Simulation summary

Compound & Space group & Method & Remark & Result & lab value \\
\hline
ScAl3N4 & Cm & HSE06 & - & calculated direct band gap 5.09 eV; calculated Eg^SOC 5.03 eV & - \\
NASICON-type RbSn₂(PO₄)₃ & - & HSE06 & - & calculated direct band gap 5.70 eV; calculated Eg^SOC 5.71 eV; calculated lowest direct bandgap including spin-orbit interaction 5.71 eV & - \\
NaTl₃Cr₂O₈ & P-3m1 & HSE06 & - & calculated direct band gap 3.51 eV; calculated Eg^SOC 3.21 eV; calculated lowest direct bandgap including spin-orbit interaction 3.41 eV & - \\
BiOAt & P4/nmm & HSE06 & - & calculated direct band gap 2.00 eV; calculated Eg^SOC 0.69 eV; calculated lowest direct bandgap including spin-orbit interaction 0.74 eV & - \\
C₂₂H₁₄N₂ & P-1 & HSE06 & - & calculated direct band gap 3.25 eV; calculated Eg^SOC 3.22 eV & - \\
BiMnF₅ & C2/c & HSE06 & - & calculated direct band gap 4.21 eV; calculated Eg^SOC 3.65 eV & - \\
Sr₃BCNCl₂ & Pnma & HSE06 & - & calculated direct band gap 2.75 eV; calculated Eg^SOC 2.75 eV & - \\
ErBi₂O₄Br & P4/mmm & HSE06 & 4f levels left out & calculated direct band gap 2.85 eV; calculated Eg^SOC 2.17 eV; calculated lowest direct bandgap including spin-orbit interaction 2.68 eV & - \\
Ba₂SrAl₂As₄ & C2/m & r2SCAN+rVV10 & - & calculated direct band gap 0.59 eV & - \\
IrSbP & P21/c & HSE06 & - & calculated direct band gap 1.49 eV; calculated Eg^SOC 1.40 eV; calculated lowest direct bandgap including spin-orbit interaction 1.40 eV & - \\
BaSb & P-62m & HSE06 & - & calculated direct band gap 1.16 eV; calculated Eg^SOC 0.52 eV; calculated lowest direct bandgap including spin-orbit interaction 1.07 eV & - \\
K₂MgSn & P6₃/mmc & HSE06+D3 & - & calculated direct band gap 0.34 eV; density ρ 2.76 g/cm3; E_compound − E_competing phases -12 meV/atom & - \\
BaAgF5 & C2/c & HSE06 & - & calculated direct band gap 2.08 eV; calculated Eg^SOC 2.09 eV & - \\
Bi₂SF₄ & Cmcm & HSE06 & - & calculated direct band gap 2.98 eV; calculated Eg^SOC 2.01 eV & - \\
Hg₂GeSe₄ & I-4 & HSE06 & - & calculated direct band gap 1.24 eV; calculated Eg^SOC 1.11 eV; calculated lowest direct bandgap including spin-orbit interaction 1.11 eV & band gap 1.17 eV (powder, UV-vis diffuse reflectance), band gap 1.17 eV (low-temperature tetragonal) \\
CsRb5ZnFeO5 & Cm & r2SCAN+U & - & calculated direct band gap 1.90 eV & - \\